Simulation summary

Formula & Space group & System & Method & Remark & E$_{form}$ [eV per atom] & measured \\
\hline
cubic PdAl & P2$_1$3, cubic & - & PBEsol & - & -0.9 & PdAl (phase not stated): formation enthalpy = -39 kcal/mol (298 K) \\
orthorhombic Ti$_4$O$_3$N$_2$ & Immm, orthorhombic & - & r2SCAN & - & -2.4 & - \\
monoclinic Sb$_2$O$_5$ & C2/c, monoclinic & - & r2SCAN & - & -1.4 & formation enthalpy = -971.9 kJ/mol (298 K, Barin thermochemical tables) \\
monoclinic Fr$_6$IBr$_5$ & C2/m, monoclinic & - & r²SCAN+rVV10 & - & -1.9 & - \\
triclinic ZnHgGe$_2$P$_3$As & P1, triclinic & - & BEEF-vdW & doubtful: it includes the strain energy of another functional's geometry & 0.0 & - \\
AlIn3O4Cl4 & Fmm2 & - & rVV10 & - & -1.8 & - \\
orthorhombic Sr$_2$La$_2$NaLiS$_2$Se$_4$ & Amm2, orthorhombic & - & r²SCAN+SOC & doubtful: it includes the strain energy of another functional's geometry & -2.1 & - \\
NaAlO2 & P41212 & - & r2SCAN & - & -2.8 & NaAlO2 (Pna21): formation enthalpy = -1133 kJ/mol (298 K) \\
trigonal SrInP & P3m1, trigonal & - & r²SCAN+rVV10 & - & -0.8 & - \\
Sr2Pd5Ge4 & Cmce & - & r2SCAN & - & -0.7 & - \\
hexagonal InMo$_3$Se$_3$ & P6$_3$/m, hexagonal & - & r²SCAN+rVV10 & - & -0.5 & - \\
tetragonal La$_2$BiSb & P4/mmm, tetragonal & - & TM & - & -1.2 & - \\
beta-FeSi$_2$ & - & - & HSEsol & - & -0.2 & formation enthalpy = -19.4 kcal/mol (β-lebeauite, 298 K) \\
Ruddlesden-Popper Sr$_3$Fe$_2$O$_7$ & - & - & r2SCAN & - & -2.4 & - \\
triclinic Au$_2$SCl$_2$ & P$\bar{1}$, triclinic & - & r²SCAN+rVV10 & - & -0.3 & - \\
monoclinic TlBa$_6$I$_5$ & C2/m, monoclinic & - & r²SCAN+rVV10 & - & -1.5 & - \\
Y2NiRuZn & Imm2 & - & r2SCAN & - & -0.4 & - \\
orthorhombic ZrNiSi$_3$ & Cmmm, orthorhombic & - & PET-OMat-S (machine-learned potential) & - & -0.6 & - \\
BaCa3S4 & P4/mmm & - & r2SCAN & - & -2.4 & - \\
rocksalt BaO & Fm$\bar{3}$m, cubic & - & HSEsol & - & -2.6 & formation enthalpy = -133 kcal/mol, or -2.884 eV/atom (291 K) \\
triclinic C$_{18}$H$_{12}$Lu$_2$O$_{14}$ & P$\bar{1}$, triclinic & - & r²SCAN+rVV10 & - & -1.0 & - \\
Ag2CdSnSe3S & Cm & - & r²SCAN+rVV10 & - & -0.4 & - \\
monoclinic Au$_2$IrWSe$_6$ & P2$_1$/m, monoclinic & no spin & r²SCAN+rVV10 & - & -0.3 & - \\
monoclinic CsLiSnBr$_2$Cl$_4$ & C2, monoclinic & - & r²SCAN+D3(BJ) & - & -1.6 & - \\
monoclinic ZrAsF & P2, monoclinic & - & r²SCAN+rVV10 & - & -2.3 & - \\
Y2MnHfO6 & P21/c & - & r²SCAN+U & - & -3.5 & - \\
monoclinic Pb$_3$SSe$_2$ & C2/c, monoclinic & - & r²SCAN+rVV10 & - & -0.7 & - \\
monoclinic NaLiCa$_2$AsP & Pm, monoclinic & - & PET-MAD-S 1.6 (machine-learned potential) & - & -1.1 & - \\
rhombohedral BaSr$_2$In$_4$O$_9$ & R32, rhombohedral & - & AM05 & doubtful: it includes the strain energy of another functional's geometry & -2.0 & - \\
monoclinic Ba$_2$As$_3$P$_3$ & Cm, monoclinic & - & HSE06 & - & -0.7 & - \\
tetragonal NbRhNi & I4mm, tetragonal & - & revTPSS & doubtful: it includes the strain energy of another functional's geometry & -0.3 & - \\
MnS2 & P-3m1 & - & r²SCAN+rVV10 & - & -0.8 & MnS2 (Pa-3): formation enthalpy = -223.9 kJ/mol, or -0.7735 eV/atom (298 K) \\